Sc3Rh4As4 [Immm] was studied in DFT (r2SCAN), where its heat of formation equals -1.06 eV per atom.
intermetallic Sc₂Au₂Zn₃ [C2/m] was studied in DFT (r2SCAN), where its atomic volume equals 17.5 Å^3/atom.
Experiment gives InP (F-43m) a volume of 25.41 Å³/atom (diffraction). the indium phosphide InP was studied in LDA+SOC, where its atomic volume equals 24.7 Å^3/atom.
Within r²SCAN+rVV10, Li₂CsBr₂Cl [Cmcm] is found to have a main component V_zz of the EFG tensor at Cl of -2.33 ×10²¹ V/m², a Cl-site field-gradient asymmetry parameter of 0.49, a magnitude of C_Q(Cl) of 4.61 MHz and a highest Cl NQR frequency of 2.39 MHz.
Within DFT (r2SCAN), aluminogermanate sodalite Al₃Li₄Ge₃O₁₂I is found to have an effective mass of electrons of 0.48 m_e.
Within DFT (r2SCAN), Si-site Ge in NiSiP₂ [P3m1] (on 1 of 9 sublattice sites) is found to have an energy of substitution of 0.38 eV.
Fr2Cd2S3 [C2/m] was studied in r²SCAN+rVV10 shifted to the HSE06 gap, where its long-wavelength index of refraction equals 2.16, its optical permittivity ε_opt equals 4.66, its n(589 nm) equals 2.30, its zero-frequency electronic birefringence Δn(0) equals 0.071, its birefringence Δn at 589 nm equals 0.097 and its direct-transition absorption onset at α = 1 × 10⁴ cm⁻¹ equals 2.41 eV.
Cu3PS4 [P-43m] was studied in vdW-DF-cx, where its aggregate compressional wave velocity V_P equals 5.415 km s⁻¹, its polycrystalline transverse sound velocity equals 2.609 km s⁻¹ and its elastic Debye temperature θ_D equals 336.7 K.
intermetallic LaIr₂ [Fd3̄m] was studied in DFT (r2SCAN), where its density ρ equals 15.22 g/cm3, its E_hull (compound itself excluded from the hull) equals -116 meV atom⁻¹, its cohesion energy equals 6.84 eV per atom and its total DOS at the Fermi energy equals 0.31 per eV per atom.
the chromium boride Cr₅B₃ [I4/mcm] (temp. 600 K) was studied in DFT (r2SCAN), where its 100 × F_cubic/F_harmonic at classical thermal displacements equals 16, its percent of heat-carrying phonon scattering due to four-phonon processes equals 8 and its 100 × κ_C/(κ_P + κ_C) equals 1.
Within DFT (r2SCAN), the copper hafnium sulfide Cu₄HfS₄ [I4̄2m] is found to have a highest LO frequency of the IR-active modes of 418 1/cm.
Within hybrid DFT (HSE06), the ruthenium copper platinum oxide Ru₂CuPtO₈ [Immm] ((100) biaxial strain, ε = -1.5%) (remark: without LO-TO splitting) is found to have an ω_max(Γ) of 855 1/cm.